When a molybdenum mononitride/gallium arsenide (110) Schottky contact is calculated with r²SCAN with HSE06 band edges (remark: this method failed a lab check: a barrier's change between two contacts on one III–V crystal; this method failed a lab check: a barrier's change between two nitrides or other such compounds on Si or Ge), the n-SBH is 0.62 eV and the p-SBH is 0.61 eV.
When tetragonal Na2MnAlS4 (I-4) is calculated with r2SCAN, the hole effective mass mh* in the (001) plane is 2.6 m0 and the effective hole mass along the crystallographic c axis is 2.2 m0.
When Sc5Si2As (I4/mcm) is calculated with r2SCAN, the shear modulus is 52.5 GPa, the modulus of elasticity is 132 GPa, the Poisson's ratio σ is 0.25, the ρ_calc is 3.78 g cm⁻³, the bulk modulus of elasticity is 87.6 GPa and the AU is 0.87.
When CaSnS2F (P4/nmm) is calculated with r²SCAN+rVV10, the σ_abs/V for a small spherical nanoparticle in water at λ = 400–700 nm is 9.6 μm²/μm³ and the σ_abs/V for a small spherical nanoparticle in water at λ = 700–1350 nm is 23 μm²/μm³.
When holes in Fe2TiSi (Fm-3m) is calculated with r²SCAN with spin–orbit coupling (remark: The undoped crystal's own electrons and holes change the coefficient by 10 μV/K or more up to 10¹⁸ per cm³ at 600 K and up to 10¹⁹ at 900 K, and the second set's often at heavier doping and lower temperature too. Those values hang on the gap, and on giving electrons and holes the same relaxation time), the maximum power factor divided by relaxation time at 300 K is 8.6 ×10¹⁰ W/(m K² s), the maximum power factor divided by relaxation time at 600 K is 34 ×10¹⁰ W/(m K² s) and the maximum power factor divided by relaxation time at 900 K is 71 ×10¹⁰ W/(m K² s).
When the (1 0 0) face of orthorhombic rhodium(III) oxide (Pbcn) (10.8 Å thick) is calculated with PBEsol, the conduction band minimum below the vacuum level is 4.35 eV.
We ran HSE06+D3 on beta-GaSe (P63/mmc) and found that its average volume per atom is 25.1 Å3/atom. When GaSe (P63/mmc) is measured, the volume is 24.13 Å³/atom (diffraction).
When Cl at the O position in a-Hf16.67O66.67Si16.67 is calculated with HSE06 (remark: this method failed its lab check; a learned potential made the glass), the CTL standard deviation across sites, (+1/0), relative to E_VBM is 0.38 eV.
We ran r2SCAN on the (41-50) surface of Re3Pt4 (P63/m) and found that its vacuum work function is 4.74 eV.
When tetragonal MgZr2TiN (P4/mmm) is calculated with r2SCAN, the average spin moment ms per Ti site including the moments it induces is 0.74 μB.
When GaCrIrO6 (P42nm) is calculated with r2SCAN, the average spin moment ms per Cr site including the moments it induces is 2.23 μB and the average spin moment ms per Ir site including the moments it induces is 0.67 μB.
We ran r2SCAN on monoclinic lithium trititanate (P21/m) (T = 300 K) and found that its cubic anharmonic force as a percentage of the harmonic force at classical thermal displacements is 15, its 100 × τ_4ph⁻¹/τ_total⁻¹ for heat-carrying modes is 7 and its off-diagonal contribution to lattice thermal conductivity in percent is 17.
We ran r²SCAN+U on orthorhombic nickel chromite (Ima2) and found that its ΔHf is -2.03 eV/atom. Experimentally, NiCr2O4 (cubic, Fd-3m) has a formation enthalpy of -1375.7 kJ/mol (298 K).
When CdSe (Fm-3m) is calculated with rSCAN (remark: doubtful: it includes the strain energy of another functional's geometry), the ΔHf is -0.64 eV/atom. In the lab, CdSe (α, P63mc) shows a formation enthalpy of -146.2 kJ/mol (298.15 K, vapour pressure).
When zinc telluride (111)B on top of Bi2Te2S(0001) is calculated with r²SCAN+rVV10 with HSE06 band edges, the VBO (film − the substrate) is 0.713 eV and the CBO (film − the substrate) is 2.51 eV.
We ran r²SCAN+rVV10 with HSE06 band edges on indium phosphide (110) on top of aluminum antimonide (110) and found that its VBO (film − the substrate) is -0.69 eV and its CBO (film − the substrate) is -0.86 eV.